[GFN1-xTB (tight binding)] PbTe [P6₃/mmc], -1.2% equibiaxial strain in (11-20) (remark: without LO-TO splitting): maximum zone-center phonon frequency (no LO-TO splitting) = 163 1/cm [measured: unstrained PbTe (rocksalt, Fm-3m): highest zone-centre phonon = 31.46 cm⁻¹ (296 K, inelastic neutron scattering)]
[r2SCAN] ScFeCo₄ [F-43m]: real permittivity ε′ at 633 nm = -8.7, ε2 at 633 nm = 22
[r2SCAN+U] Na₃Co₂SbO₆ [C2/m]: absolute value of eQV_zz/h at the antimony nucleus = 37.0 MHz, Sb NQR frequency ν_NQR (highest line) = 10.8 MHz
[r2SCAN+rVV10] MgBr₂·2H₂O [C2/m]: ΔEf = -1.34 eV per atom